Task: estimate the r²SCAN result for AlNiTi (space group Amm2).
Answer: formation energy relative to the convex hull 52 meV/atom, E_coh 4.83 eV atom⁻¹, electronic DOS g(EF) 0.65 per eV per atom, unenhanced Sommerfeld coefficient γ 4.59 mJ/(mol K²) and density ρ 5.34 g/cm^3

Task: estimate the r²SCAN+U+rVV10 result for TlV2Cl8 (space group C2/m).
Answer: formation energy relative to the convex hull 115 meV/atom, electronic DOS g(EF) 0.47 per eV per atom, unenhanced Sommerfeld coefficient γ 12.2 mJ/(mol K²), density ρ 3.05 g/cm^3 and energy of formation including the spin-orbit interaction -1.228 eV atom⁻¹

Q: What does r²SCAN give for Au3SrGe (space group P4/nmm)?
A: The formation energy relative to the convex hull is 0.0 meV/atom, the E_coh is 3.74 eV atom⁻¹, the electronic DOS g(EF) is 0.43 per eV per atom, the unenhanced Sommerfeld coefficient γ is 5.05 mJ/(mol K²), the density ρ is 11.27 g/cm^3 and the energy of formation including the spin-orbit interaction is -0.558 eV atom⁻¹.

Q: What does r²SCAN give for Hf6InSn (space group Pm-3)?
A: The formation energy relative to the convex hull is 43 meV/atom, the E_coh is 5.67 eV atom⁻¹, the electronic DOS g(EF) is 0.88 per eV per atom, the unenhanced Sommerfeld coefficient γ is 16.56 mJ/(mol K²), the density ρ is 12.52 g/cm^3 and the energy of formation including the spin-orbit interaction is -0.194 eV atom⁻¹.

Q: What does r²SCAN give for Pd4SrAs2 (space group P4_2/mnm)?
A: The formation energy relative to the convex hull is 0.0 meV/atom, the E_coh is 4.12 eV atom⁻¹, the electronic DOS g(EF) is 0.42 per eV per atom, the unenhanced Sommerfeld coefficient γ is 7.00 mJ/(mol K²) and the density ρ is 8.77 g/cm^3.

Q: What does r²SCAN+rVV10 give for BiPdSb (space group Pmn2_1)?
A: The formation energy relative to the convex hull is 17 meV/atom, the E_coh is 3.53 eV atom⁻¹, the electronic DOS g(EF) is 0.43 per eV per atom, the unenhanced Sommerfeld coefficient γ is 3.06 mJ/(mol K²), the density ρ is 9.69 g/cm^3 and the energy of formation including the spin-orbit interaction is -0.250 eV atom⁻¹.

Q: What does r²SCAN give for Au3Cu (space group P4/mmm)?
A: The formation energy relative to the convex hull is 1 meV/atom, the E_coh is 3.57 eV atom⁻¹, the electronic DOS g(EF) is 0.28 per eV per atom, the unenhanced Sommerfeld coefficient γ is 2.64 mJ/(mol K²), the density ρ is 16.93 g/cm^3 and the energy of formation including the spin-orbit interaction is -0.038 eV atom⁻¹.
In experiments on Au3Cu (phase not stated), the formation enthalpy is -16.1 kJ/mol, or -0.0417 eV/atom (298 K).

Task: estimate the r²SCAN result for Ag3Mg2Sc2 (space group R-3m).
Answer: formation energy relative to the convex hull 68 meV/atom, E_coh 3.03 eV atom⁻¹, electronic DOS g(EF) 0.49 per eV per atom, unenhanced Sommerfeld coefficient γ 8.12 mJ/(mol K²) and density ρ 5.34 g/cm^3

Q: What does r²SCAN+rVV10 give for Pu2YI6 (space group C2/m)?
A: The formation energy relative to the convex hull is 29 meV/atom, the E_coh is 3.68 eV atom⁻¹, the electronic DOS g(EF) is 0.69 per eV per atom, the unenhanced Sommerfeld coefficient γ is 14.76 mJ/(mol K²), the density ρ is 6.52 g/cm^3 and the energy of formation including the spin-orbit interaction is -1.343 eV atom⁻¹.

Task: estimate the r²SCAN result for Rh3Ga5 (space group P-1).
Answer: formation energy relative to the convex hull 0.0 meV/atom, E_coh 4.45 eV atom⁻¹, electronic DOS g(EF) 0.24 per eV per atom, unenhanced Sommerfeld coefficient γ 4.48 mJ/(mol K²) and density ρ 9.12 g/cm^3

Q: What does r²SCAN give for niobium (Nb) (space group Fddd)?
A: The formation energy relative to the convex hull is 142 meV/atom, the E_coh is 6.29 eV atom⁻¹, the electronic DOS g(EF) is 1.08 per eV per atom, the unenhanced Sommerfeld coefficient γ is 2.54 mJ/(mol K²) and the density ρ is 8.41 g/cm^3.
In experiments on Nb (Im-3m), the cohesive energy is 173 kcal/mol (heat of atomisation) and the Sommerfeld coefficient is 7.8 mJ/(mol K²) (normal state, critically selected value, low-temperature calorimetry). In experiments on Nb (bcc, Im-3m), the density is 8.6 g/cm³ (293 K).

Q: What does r²SCAN give for Sn2GaMg8 (space group C2/m)?
A: The formation energy relative to the convex hull is 99 meV/atom, the E_coh is 2.18 eV atom⁻¹, the electronic DOS g(EF) is 0.35 per eV per atom, the unenhanced Sommerfeld coefficient γ is 9.1 mJ/(mol K²), the density ρ is 3.39 g/cm^3 and the energy of formation including the spin-orbit interaction is -0.088 eV atom⁻¹.

Task: estimate the r²SCAN result for Zn5Ni6Y3 (space group Immm).
Answer: formation energy relative to the convex hull 29 meV/atom, E_coh 3.79 eV atom⁻¹, electronic DOS g(EF) 0.62 per eV per atom, unenhanced Sommerfeld coefficient γ 20.3 mJ/(mol K²) and density ρ 7.24 g/cm^3

Task: estimate the r²SCAN result for Hf2NiRhCu2Al2 (space group P-4m2).
Answer: formation energy relative to the convex hull 45 meV/atom, E_coh 5.31 eV atom⁻¹, electronic DOS g(EF) 0.54 per eV per atom, unenhanced Sommerfeld coefficient γ 10.16 mJ/(mol K²), density ρ 9.90 g/cm^3 and energy of formation including the spin-orbit interaction -0.588 eV atom⁻¹

Q: What does r²SCAN give for Ca8PdAu2 (space group C2/m)?
A: The formation energy relative to the convex hull is 72 meV/atom, the E_coh is 2.96 eV atom⁻¹, the electronic DOS g(EF) is 0.86 per eV per atom, the unenhanced Sommerfeld coefficient γ is 22.2 mJ/(mol K²), the density ρ is 4.10 g/cm^3 and the energy of formation including the spin-orbit interaction is -0.458 eV atom⁻¹.

Q: What does r²SCAN give for W2YGdSi2C (space group Cm)?
A: The formation energy relative to the convex hull is 0.0 meV/atom, the E_coh is 6.44 eV atom⁻¹, the electronic DOS g(EF) is 0.25 per eV per atom, the unenhanced Sommerfeld coefficient γ is 4.20 mJ/(mol K²), the density ρ is 9.13 g/cm^3 and the energy of formation including the spin-orbit interaction is -0.577 eV atom⁻¹.

Task: estimate the r²SCAN result for Pt9Fe2Mg (space group P4/mmm).
Answer: formation energy relative to the convex hull 0.0 meV/atom, E_coh 5.59 eV atom⁻¹, electronic DOS g(EF) 0.71 per eV per atom, unenhanced Sommerfeld coefficient γ 20.2 mJ/(mol K²), density ρ 17.67 g/cm^3 and energy of formation including the spin-orbit interaction -0.390 eV atom⁻¹

Task: estimate the r²SCAN result for CoZrBN (space group P4/nmm).
Answer: formation energy relative to the convex hull 78 meV/atom, E_coh 6.42 eV atom⁻¹, electronic DOS g(EF) 0.57 per eV per atom, unenhanced Sommerfeld coefficient γ 5.36 mJ/(mol K²) and density ρ 7.19 g/cm^3

Task: estimate the r²SCAN result for NpTh2Ba3N6 (space group C2/m).
Answer: formation energy relative to the convex hull 26 meV/atom, E_coh 5.60 eV atom⁻¹, electronic DOS g(EF) 0.23 per eV per atom, unenhanced Sommerfeld coefficient γ 6.6 mJ/(mol K²), density ρ 8.73 g/cm^3 and energy of formation including the spin-orbit interaction -1.360 eV atom⁻¹

Task: estimate the r²SCAN result for PtMgCa2O6 (space group C2/m).
Answer: formation energy relative to the convex hull 73 meV/atom, E_coh 4.95 eV atom⁻¹, electronic DOS g(EF) 0.33 per eV per atom, unenhanced Sommerfeld coefficient γ 7.8 mJ/(mol K²), density ρ 5.67 g/cm^3 and energy of formation including the spin-orbit interaction -2.110 eV atom⁻¹

Task: estimate the r²SCAN result for Pt3CuZn (space group C2/c).
Answer: formation energy relative to the convex hull 42 meV/atom, E_coh 4.79 eV atom⁻¹, electronic DOS g(EF) 0.42 per eV per atom, unenhanced Sommerfeld coefficient γ 4.95 mJ/(mol K²), density ρ 16.69 g/cm^3 and energy of formation including the spin-orbit interaction -0.288 eV atom⁻¹

Q: What does r²SCAN give for PtLuSi (space group Pnma)?
A: The formation energy relative to the convex hull is 0.0 meV/atom, the E_coh is 6.16 eV atom⁻¹, the electronic DOS g(EF) is 0.35 per eV per atom, the unenhanced Sommerfeld coefficient γ is 2.49 mJ/(mol K²), the density ρ is 12.44 g/cm^3 and the energy of formation including the spin-orbit interaction is -1.268 eV atom⁻¹.

Task: estimate the r²SCAN result for CrNiPt14 (space group P4/mmm).
Answer: formation energy relative to the convex hull 10 meV/atom, E_coh 5.59 eV atom⁻¹, electronic DOS g(EF) 1.35 per eV per atom, unenhanced Sommerfeld coefficient γ 50.7 mJ/(mol K²), density ρ 19.76 g/cm^3 and energy of formation including the spin-orbit interaction -0.103 eV atom⁻¹

Task: estimate the r²SCAN result for Pt6Pd2LaCaB2 (space group P6/mmm).
Answer: formation energy relative to the convex hull 33 meV/atom, E_coh 5.83 eV atom⁻¹, electronic DOS g(EF) 0.32 per eV per atom, unenhanced Sommerfeld coefficient γ 8.9 mJ/(mol K²), density ρ 13.22 g/cm^3 and energy of formation including the spin-orbit interaction -0.747 eV atom⁻¹

Q: What does r²SCAN+U+rVV10 give for CuAg4Cl7 (space group Cm)?
A: The formation energy relative to the convex hull is 31 meV/atom, the electronic DOS g(EF) is 0.52 per eV per atom, the unenhanced Sommerfeld coefficient γ is 14.8 mJ/(mol K²) and the density ρ is 4.98 g/cm^3.

Q: What does r²SCAN give for IrCaSi3 (space group I4mm)?
A: The formation energy relative to the convex hull is 0.0 meV/atom, the E_coh is 5.31 eV atom⁻¹, the electronic DOS g(EF) is 0.37 per eV per atom, the unenhanced Sommerfeld coefficient γ is 4.35 mJ/(mol K²), the density ρ is 6.08 g/cm^3 and the energy of formation including the spin-orbit interaction is -0.661 eV atom⁻¹.
When it is measured, the Sommerfeld coefficient is 6.6 mJ/(mol K²) (from 0.35 to 5 K, by heat capacity, on single crystals).

Q: What does r²SCAN give for Sr3Pt8Bi (space group R3m)?
A: The formation energy relative to the convex hull is 40 meV/atom, the E_coh is 5.17 eV atom⁻¹, the electronic DOS g(EF) is 0.53 per eV per atom, the unenhanced Sommerfeld coefficient γ is 15.0 mJ/(mol K²), the density ρ is 14.2 g/cm^3 and the energy of formation including the spin-orbit interaction is -0.693 eV atom⁻¹.

Task: estimate the r²SCAN result for Pt2Pd4Y2B (space group I4/mmm).
Answer: formation energy relative to the convex hull 0.0 meV/atom, E_coh 5.64 eV atom⁻¹, electronic DOS g(EF) 0.49 per eV per atom, unenhanced Sommerfeld coefficient γ 10.44 mJ/(mol K²), density ρ 11.42 g/cm^3 and energy of formation including the spin-orbit interaction -0.936 eV atom⁻¹

Q: What does r²SCAN give for half-Heusler MnPtSn (space group F-43m)?
A: The formation energy relative to the convex hull is 0.0 meV/atom, the E_coh is 4.61 eV atom⁻¹, the electronic DOS g(EF) is 0.56 per eV per atom, the unenhanced Sommerfeld coefficient γ is 3.96 mJ/(mol K²), the density ρ is 10.25 g/cm^3 and the energy of formation including the spin-orbit interaction is -0.538 eV atom⁻¹.

Q: What does r²SCAN give for ScRuGe2 (space group Pbam)?
A: The formation energy relative to the convex hull is 0.0 meV/atom, the E_coh is 5.21 eV atom⁻¹, the electronic DOS g(EF) is 0.43 per eV per atom, the unenhanced Sommerfeld coefficient γ is 4.08 mJ/(mol K²) and the density ρ is 7.41 g/cm^3.

Task: estimate the r²SCAN result for SrTiPt (space group P4/nmm).
Answer: formation energy relative to the convex hull 41 meV/atom, E_coh 4.77 eV atom⁻¹, electronic DOS g(EF) 0.85 per eV per atom, unenhanced Sommerfeld coefficient γ 6.03 mJ/(mol K²), density ρ 7.34 g/cm^3 and energy of formation including the spin-orbit interaction -0.723 eV atom⁻¹

Task: estimate the r²SCAN result for Cr3CP (space group Cmcm).
Answer: formation energy relative to the convex hull 9 meV/atom, E_coh 4.53 eV atom⁻¹, electronic DOS g(EF) 0.23 per eV per atom, unenhanced Sommerfeld coefficient γ 2.75 mJ/(mol K²) and density ρ 5.86 g/cm^3